PBEsol gives B2 TiRu [Pm3̄m] (+3% biaxial strain in the (110) plane) a minimum optical phonon frequency ω_min at the Γ point (imaginary modes negative) of 197.6 cm-1, a λep of 0.146 and an electron mean free path λ (300 K) of 30.66 nm. MACE-MPA-0 (machine-learned potential) gives VNbC₂ [P6̄m2] (on the lattice of TaNbC2) a minimum optical phonon frequency ω_min at the Γ point (imaginary modes negative) of 144.6 cm-1. PBEsol predicts that V₂CN [P6̄m2] has a minimum optical phonon frequency ω_min at the Γ point (imaginary modes negative) of 306.7 cm-1, a basal-plane resistivity due to electron-phonon scattering at 300 K of 28.16 μΩ·cm, a c-axis resistivity due to electron-phonon scattering at 300 K of 6.939 μΩ·cm, a λep of 0.453 and an electron mean free path λ (300 K) of 5.931 nm. PBEsol gives 8H-SiC (started as P63mc (form 2)) a minimum optical phonon frequency ω_min at the Γ point (imaginary modes negative) of 109.7 cm-1 and a lattice thermal conductivity κ⊥ (normal to c) at 300 K of 388.4 W m-1 K-1. As measured, SiC (6H, P63mc) has a thermal conductivity of 490 W/(m K) (single crystal, in the basal plane, 300 K, high purity). PET-OMat-S (machine-learned potential) predicts that Sc₅In₂N₇ [I4/mmm] has a minimum optical phonon frequency ω_min at the Γ point (imaginary modes negative) of 84.39 cm-1. PBEsol gives NbMo₂ [I4/mmm] a minimum optical phonon frequency ω_min at the Γ point (imaginary modes negative) of 193.8 cm-1, a basal-plane resistivity due to electron-phonon scattering at 300 K of 4.513 μΩ·cm, a c-axis resistivity due to electron-phonon scattering at 300 K of 5.478 μΩ·cm, a λep of 0.284 and an electron mean free path λ (300 K) of 17.87 nm. PBE+rVV10L gives hexagonal close-packed Os a minimum optical phonon frequency ω_min at the Γ point (imaginary modes negative) of 163.2 cm-1. PET-OMat-S (machine-learned potential) gives NiAl [P4/mmm] (on the lattice of NiCu) a minimum optical phonon frequency ω_min at the Γ point (imaginary modes negative) of 262.0 cm-1. PBEsol gives CaCdC2O6 [R-3] a minimum optical phonon frequency ω_min at the Γ point (imaginary modes negative) of 93.27 cm-1, a κl,avg (300 K) of 3.203 W m-1 K-1, a lattice thermal conductivity κ⊥ (normal to c) at 300 K of 3.437 W m-1 K-1, a κL,c(300 K) of 2.735 W m-1 K-1 and a κl,avg (300 K, no isotope scattering) of 3.222 W m-1 K-1. PBE gives a 2D sheet of ordered WSe₁.₅S₀.₅ a minimum optical phonon frequency ω_min at the Γ point (imaginary modes negative) of 101.0 cm-1. PET-OMat-S (machine-learned potential) gives AlB2-type ZrB₂ [P6/mmm] (-2.4% biaxial strain in the (11-20) plane) a minimum optical phonon frequency ω_min at the Γ point (imaginary modes negative) of 464.8 cm-1. PET-MAD-S 1.6 (machine-learned potential) predicts that La₃ScN [Pm3̄m] has a minimum optical phonon frequency ω_min at the Γ point (imaginary modes negative) of 71.11 cm-1. PBEsol predicts that RuCuAl₂ [P4/mmm] has a minimum optical phonon frequency ω_min at the Γ point (imaginary modes negative) of 144.7 cm-1, a basal-plane resistivity due to electron-phonon scattering at 300 K of 8.632 μΩ·cm, a c-axis resistivity due to electron-phonon scattering at 300 K of 11.22 μΩ·cm and an electron mean free path λ (300 K) of 15.48 nm. r2SCAN predicts that AuCuSn₂ [P3̄m1] has a minimum optical phonon frequency ω_min at the Γ point (imaginary modes negative) of 80.72 cm-1. r2SCAN gives ordered Hf₀.₇₅Zr₀.₂₅N [Pm3̄m] a minimum optical phonon frequency ω_min at the Γ point (imaginary modes negative) of 147.7 cm-1, a λep of 0.913 and an electron mean free path λ (300 K) of 4.450 nm. PET-OMAD-S (machine-learned potential) gives a 2D sheet of InS (+4.5% uniaxial strain along a shortest lattice vector, other dimensions held) a minimum optical phonon frequency ω_min at the Γ point (imaginary modes negative) of 29.59 cm-1. MEAM (force field) predicts that Ti [P6/mmm] (-1.5% biaxial strain in the (0001) plane) has a minimum optical phonon frequency ω_min at the Γ point (imaginary modes negative) of 72.01 cm-1. PBEsol gives LaInGe [P6₃/mmc] a minimum optical phonon frequency ω_min at the Γ point (imaginary modes negative) of -53.42 cm-1. PBEsol gives InAl₂N₃ [P3m1] a minimum optical phonon frequency ω_min at the Γ point (imaginary modes negative) of 105.2 cm-1, a κl,avg (300 K) of 79.48 W m-1 K-1, a lattice thermal conductivity κ⊥ (normal to c) at 300 K of 98.77 W m-1 K-1, a κL,c(300 K) of 40.89 W m-1 K-1 and a κl,avg (300 K, no isotope scattering) of 79.94 W m-1 K-1. PBE gives B2 RuSi (+0.75% uniaxial strain along [110]) a minimum optical phonon frequency ω_min at the Γ point (imaginary modes negative) of 203.0 cm-1. PBEsol gives BeCdZnTe₃ [P3m1] a minimum optical phonon frequency ω_min at the Γ point (imaginary modes negative) of 30.85 cm-1. PBEsol gives AlB2-type ScB₂ (at 3 GPa) a minimum optical phonon frequency ω_min at the Γ point (imaginary modes negative) of 435.2 cm-1, a basal-plane resistivity due to electron-phonon scattering at 300 K of 7.100 μΩ·cm, a c-axis resistivity due to electron-phonon scattering at 300 K of 8.349 μΩ·cm, a λep of 0.299 and an electron mean free path λ (300 K) of 14.37 nm. Experimentally, ScB2 (P6/mmm) at ambient pressure has a resistivity of 55 μΩ cm and a resistivity of 55 μΩ cm (293 K, approximate, read from a figure). r2SCAN gives TiRhAl2 [P-6m2] a minimum optical phonon frequency ω_min at the Γ point (imaginary modes negative) of 136.0 cm-1. r2SCAN gives NaCdSi [P4/nmm] a minimum optical phonon frequency ω_min at the Γ point (imaginary modes negative) of 82.87 cm-1. PBEsol gives WGeSi [I4mm] a minimum optical phonon frequency ω_min at the Γ point (imaginary modes negative) of 186.1 cm-1, a basal-plane resistivity due to electron-phonon scattering at 300 K of 18.95 μΩ·cm, a c-axis resistivity due to electron-phonon scattering at 300 K of 11.13 μΩ·cm, a λep of 0.109 and an electron mean free path λ (300 K) of 28.72 nm. PET-OMAD-S (machine-learned potential) predicts that CrB-type CaSi has a minimum optical phonon frequency ω_min at the Γ point (imaginary modes negative) of 164.0 cm-1. LDA predicts that zinc blende InP [F4̄3m] (-2% uniaxial strain along [111]) has a minimum optical phonon frequency ω_min at the Γ point (imaginary modes negative) of 312.1 cm-1. PBEsol predicts that Mo2PtCu [P4mm] has a minimum optical phonon frequency ω_min at the Γ point (imaginary modes negative) of 104.5 cm-1. PET-MAD-S 1.6 (machine-learned potential) predicts that fluorite-type CoSi2 [Fm-3m] (+1.5% uniaxial strain along [001]) has a minimum optical phonon frequency ω_min at the Γ point (imaginary modes negative) of 287.4 cm-1. PET-OMat-S (machine-learned potential) gives MgZn₂Se₃ [I4̄m2] a minimum optical phonon frequency ω_min at the Γ point (imaginary modes negative) of 62.81 cm-1, a κl,avg (300 K) of 11.40 W m-1 K-1, a lattice thermal conductivity κ⊥ (normal to c) at 300 K of 12.79 W m-1 K-1 and a κl,avg (300 K, no isotope scattering) of 11.89 W m-1 K-1. In the lab, MgZn2Se3 (alloy, P63mc) shows a thermal conductivity of 2.287 W/(m K) (295 K, photopyroelectric calorimetry). rVV10 gives CdI2-type MgI2 [P-3m1] (-0.8% biaxial strain in the (0001) plane) a minimum optical phonon frequency ω_min at the Γ point (imaginary modes negative) of 63.48 cm-1. MACE-MPA-0 (machine-learned potential) gives La2RuGaO6 [I4/m] a minimum optical phonon frequency ω_min at the Γ point (imaginary modes negative) of -122.3 cm-1.